{"compound": "Ag2 Ge1 O3", "space_group": "#36", "method": "r²SCAN", "vibrational free energy at 50 K [meV per atom]": 53, "vibrational free energy at 100 K [meV per atom]": 48, "vibrational free energy at 200 K [meV per atom]": 30, "vibrational free energy at 298 K [meV per atom]": 3, "vibrational free energy at 600 K [meV per atom]": -117, "vibrational free energy at 1000 K [meV per atom]": -333}
{"compound": "calcium platinum oxide CaPt3O6", "space_group": "#65", "method": "r²SCAN", "ΔH_f [eV atom⁻¹]": -1.24}
{"compound": "Ag2BrF2", "space_group": "Immm", "method": "r²SCAN", "Im ε_inter at ħω = 3 eV": 0.13, "Im ε_inter at ħω = 5 eV": 1.2}
{"compound": "barium magnesium phosphide BaMg2P2", "space_group": "#164", "system": "K-for-Ba substitution, in the growth that favours it most", "method": "r2SCAN+rVV10 with HSE06 band edges", "formation energy at the VBM for charge state 0 [eV]": 0.95, "formation energy at the VBM for charge state -1 [eV]": 0.99}
{"compound": "rhodium sulfide Rh3S8", "space_group": "#148", "method": "r²SCAN", "volume-normalised absorption cross-section of a small spherical particle in water over 400–700 nm [μm²/μm³]": 11, "volume-normalised absorption cross-section of a small spherical particle in water over 700–1350 nm [μm²/μm³]": 2.3}
{"compound": "rubidium lanthanum uranium telluride Rb3La2UTe6", "space_group": "#12", "method": "r2SCAN+rVV10", "ΔH_f [eV atom⁻¹]": -1.58}
{"compound": "Sc2Pd3Cu2 intermetallic", "space_group": "#12", "method": "r²SCAN", "number of electrons in occupied 3d states per Sc atom": 1.8, "mean energy of the filled scandium 3d states measured from the Fermi level [eV]": -2.42, "number of electrons in occupied 4d states per Pd atom": 9.4, "mean energy of the filled palladium 4d states measured from the Fermi level [eV]": -3.16, "number of electrons in occupied 3d states per Cu atom": 9.7, "mean energy of the filled copper 3d states measured from the Fermi level [eV]": -2.85}
{"compound": "C12H15ClN2O2S", "space_group": "#2", "method": "r2SCAN+rVV10", "B/G": 2.74, "longitudinal wave speed c_L [km s⁻¹]": 3.68, "transverse speed of sound [km s⁻¹]": 1.82, "mean sound velocity v_m [km s⁻¹]": 2.04, "Debye temperature θ_D [K]": 288, "glass limit of κ_lat [W/(m K)]": 0.91}
{"compound": "post-aragonite BaCO3", "method": "HSE06", "remark": "without LO-TO splitting", "highest Γ-point phonon frequency [1/cm]": 1495, "observed": "BaCO3 (Pnma): highest zone-centre phonon = 1520 cm⁻¹ (unpolarised Raman)"}
{"compound": "Ir5In2B4", "space_group": "Cm", "method": "r²SCAN", "shear elastic modulus [GPa]": 61.7, "E-modulus [GPa]": 169, "Poisson's ratio (μ)": 0.37, "volumetric mass density [g/cm³]": 13.9, "bulk modulus (K) [GPa]": 208}
{"compound": "amorphous Ag20Ge12Si11S57", "method": "r2SCAN+rVV10", "remark": "a learned potential made the glass; this method failed its lab check; its conductivities tend to be low", "Allen–Feldman thermal conductivity κ_AF at T = 100 K [W/(m K)]": 0.182, "Allen–Feldman thermal conductivity κ_AF at T = 150 K [W/(m K)]": 0.204, "Allen–Feldman thermal conductivity κ_AF at T = 200 K [W/(m K)]": 0.215, "Allen–Feldman thermal conductivity κ_AF at T = 250 K [W/(m K)]": 0.221, "Allen–Feldman thermal conductivity κ_AF at T = 400 K [W/(m K)]": 0.229, "Allen–Feldman thermal conductivity κ_AF at T = 500 K [W/(m K)]": 0.231}
{"compound": "CeRuSn intermetallic", "space_group": "#12", "method": "r²SCAN", "shortest Ce–Ru distance [angstrom]": 2.26, "shortest Ru–Sn distance [angstrom]": 2.71}